Computed values

A15 V3Ga (space group Pm-3n, No. 223)
functional: DFT-r2SCAN
lattice constant a: 4.815 Å
experiment: a = 4.818 Å

L12 Pd3Sn (space group Pm-3m)
functional: revPBE
lattice constant a: 4.064 Å
experiment: a = 3.978 Å (296 K, powder XRD)

Sn3PtS6Se2 (space group P3m1, No. 156), ε_[11-20] = +2.4%, uniaxial
functional: r2SCAN+D3(BJ)
lattice constant a: 3.675 Å
c-axis lattice parameter: 23.31 Å
ρ_calc: 5.411 g/cm³
mean nearest-neighbor separation: 2.537 Å
minimum first-shell coordination distance d_min of Sn: 2.553 Å
longest Sn–neighbour distance in the first coordination sphere: 2.681 Å

AuBiO2 (space group P21/m, No. 11)
functional: DFT-PBEsol
lattice constant a: 6.400 Å
b-axis lattice constant: 3.626 Å
c-axis lattice parameter: 6.595 Å
ρ_calc: 10.62 g/cm³
mean nearest-neighbor separation: 2.060 Å
β angle of the conventional unit cell: 116.5 deg

Mg3ZrCu4 (space group R-3m), Mo substituting for Zr, 1 in 4
functional: DFT-r2SCAN
lattice constant a: 4.423 Å
c-axis lattice parameter: 21.92 Å
average bond length at the dopant site (8 nearest neighbors): 2.594 Å
ΔV/V (per-atom volumes): -1.771 %

Au3AgBi2In2 (space group Pmmm, No. 47)
functional: DFT-PBEsol
lattice constant a: 4.625 Å
b-axis lattice constant: 4.678 Å
c-axis lattice parameter: 8.002 Å
ρ_calc: 12.92 g/cm³
mean nearest-neighbor separation: 3.048 Å
mean separation ⟨d⟩ between silver and its 12 closest neighbors: 3.150 Å

Tl2PdCl3Br (space group Amm2, No. 38), ε_[001] = +1.6%, uniaxial
functional: DFT-r2SCAN
lattice constant a: 4.210 Å
b-axis lattice constant: 10.42 Å
c-axis lattice parameter: 10.22 Å
ρ_calc: 5.196 g/cm³
mean nearest-neighbor separation: 2.617 Å
minimum first-shell coordination distance d_min of Cl: 2.318 Å

Cu3Se2 (space group R32, No. 155), under 4 GPa
functional: DFT-r2SCAN
lattice constant a: 6.179 Å
c-axis lattice parameter: 7.281 Å
ρ_calc: 7.213 g/cm³
mean nearest-neighbor separation: 2.426 Å
minimum first-shell coordination distance d_min of Cu: 2.426 Å
longest Cu–neighbour distance in the first coordination sphere: 2.610 Å
experiment: Cu3Se2 (umangite, tetragonal, P-421m) at ambient pressure: density 6.604 g/cm³ (298 K, natural mineral)

AlBP2 (space group R3m, No. 160), under 6 GPa
functional: DFT-r2SCAN
lattice constant a: 3.459 Å
c-axis lattice parameter: 17.62 Å
ρ_calc: 2.721 g/cm³
mean nearest-neighbor separation: 2.054 Å
minimum first-shell coordination distance d_min of P: 1.949 Å
longest P–neighbour distance in the first coordination sphere: 2.328 Å

Hf4SeS (space group P-6m2, No. 187), Zr_Hf (3-fold site), 1-in-16 replacement
functional: DFT-r2SCAN
lattice constant a: 3.413 Å
c-axis lattice parameter: 12.00 Å
average bond length at the dopant site (3 nearest neighbors): 2.654 Å
ΔV/V (per-atom volumes): 0.329 %

MgZn4Se3Te2 (space group Cm), +1% biaxial strain in the (001) plane
functional: DFT-r2SCAN
lattice constant a: 13.97 Å
b-axis lattice constant: 4.224 Å
c-axis lattice parameter: 10.23 Å
ρ_calc: 4.965 g/cm³
mean nearest-neighbor separation: 2.510 Å
minimum first-shell coordination distance d_min of Zn: 2.456 Å

SiCl3 (space group R-3, No. 148), under 1 GPa
functional: HSE06+D3
lattice constant a: 6.123 Å
c-axis lattice parameter: 20.45 Å
ρ_calc: 2.018 g/cm³
mean nearest-neighbor separation: 2.023 Å
minimum first-shell coordination distance d_min of Cl: 2.023 Å
longest Cl–neighbour distance in the first coordination sphere: 2.023 Å

In2SSe2 (space group I41md, No. 109)
functional: DFT-r2SCAN
lattice constant a: 7.483 Å
c-axis lattice parameter: 12.14 Å
ρ_calc: 4.099 g/cm³
mean nearest-neighbor separation: 2.491 Å
mean separation ⟨d⟩ between indium and its 4 closest neighbors: 2.585 Å

orthorhombic tridymite (SiO2) (space group C2221), at 4.5 GPa
functional: DFT-HSE06
lattice constant a: 4.643 Å
b-axis lattice constant: 8.611 Å
c-axis lattice parameter: 7.850 Å
ρ_calc: 2.543 g/cm³
mean nearest-neighbor separation: 1.600 Å
minimum first-shell coordination distance d_min of O: 1.593 Å
experiment: SiO2 (C2221): a = 5.034, b = 8.755, c = 8.212 Å (diffraction, on the paper's own axes); SiO2 (α-tridymite, C2221) at ambient pressure: density 2.26 g/cm³

Sn2Ge2Si3 (space group R3m, No. 160), +1.6% biaxial strain parallel to (0001)
functional: DFT-r2SCAN
lattice constant a: 4.189 Å
c-axis lattice parameter: 70.36 Å
ρ_calc: 4.351 g/cm³
mean nearest-neighbor separation: 2.471 Å
minimum first-shell coordination distance d_min of Ge: 2.389 Å
longest Ge–neighbour distance in the first coordination sphere: 2.641 Å

CsRbS2 (space group Imm2, No. 44)
functional: DFT-HSE06
lattice constant a: 5.129 Å
b-axis lattice constant: 7.190 Å
c-axis lattice parameter: 8.855 Å
ρ_calc: 2.873 g/cm³
mean nearest-neighbor separation: 2.763 Å

Sc6Zn4CdSi (space group Cmmm)
functional: DFT-r2SCAN
lattice constant a: 4.713 Å
b-axis lattice constant: 14.24 Å
c-axis lattice parameter: 6.729 Å
ρ_calc: 4.939 g/cm³
mean nearest-neighbor separation: 2.828 Å

La2O3 (space group C2/m, No. 12), F_O (6-fold site), -1% (11-20) epitaxial strain, dopant fraction 1/18
functional: DFT-PBEsol
lattice constant a: 6.695 Å
b-axis lattice constant: 3.974 Å
c-axis lattice parameter: 5.976 Å
average bond length at the dopant site (6 nearest neighbors): 2.789 Å
ΔV/V (per-atom volumes): 0.741 %

SiGe (space group P-6m2), +1% biaxial strain in the (0001) plane
functional: DFT-r2SCAN
lattice constant a: 3.945 Å
c-axis lattice parameter: 6.437 Å
ρ_calc: 3.857 g/cm³
mean nearest-neighbor separation: 2.390 Å
minimum first-shell coordination distance d_min of Ge: 2.414 Å
longest Ge–neighbour distance in the first coordination sphere: 2.471 Å

Rh7Co (space group Fm-3m, No. 225)
functional: DFT-r2SCAN
remark: not the ground state
lattice constant a: 7.560 Å
ρ_calc: 11.98 g/cm³
mean nearest-neighbor separation: 2.673 Å

BiO2 (space group P-1, No. 2), Ru_Bi (6-fold site), 1-in-12 replacement
functional: DFT-r2SCAN
lattice constant a: 5.104 Å
b-axis lattice constant: 5.578 Å
c-axis lattice parameter: 6.699 Å
average bond length at the dopant site (6 nearest neighbors): 1.960 Å
ΔV/V (per-atom volumes): -2.111 %

GaAl3N3P (space group Amm2, No. 38), under 10 GPa
functional: DFT-r2SCAN
lattice constant a: 3.237 Å
b-axis lattice constant: 6.586 Å
c-axis lattice parameter: 9.029 Å
ρ_calc: 3.859 g/cm³
mean nearest-neighbor separation: 1.947 Å
minimum first-shell coordination distance d_min of N: 1.901 Å

monoclinic CrCl3
functional: LAK
lattice constant a: 6.062 Å
b-axis lattice constant: 10.488 Å
c-axis lattice parameter: 6.149 Å
∠(a, c): 108.68 deg
experiment: a = 5.967, b = 10.332, c = 6.131 Å (single crystal, 293 K, single-crystal X-ray diffraction, on the paper's own axes)

LiNbO2 (space group P63/mmc)
functional: DFT-HSE06
lattice constant a: 2.889 Å
c-axis lattice parameter: 10.41 Å
ρ_calc: 5.817 g/cm³
mean nearest-neighbor separation: 2.113 Å
minimum first-shell coordination distance d_min of O: 2.110 Å
longest O–neighbour distance in the first coordination sphere: 2.121 Å
experiment: a = 2.921, c = 10.459 Å (diffraction)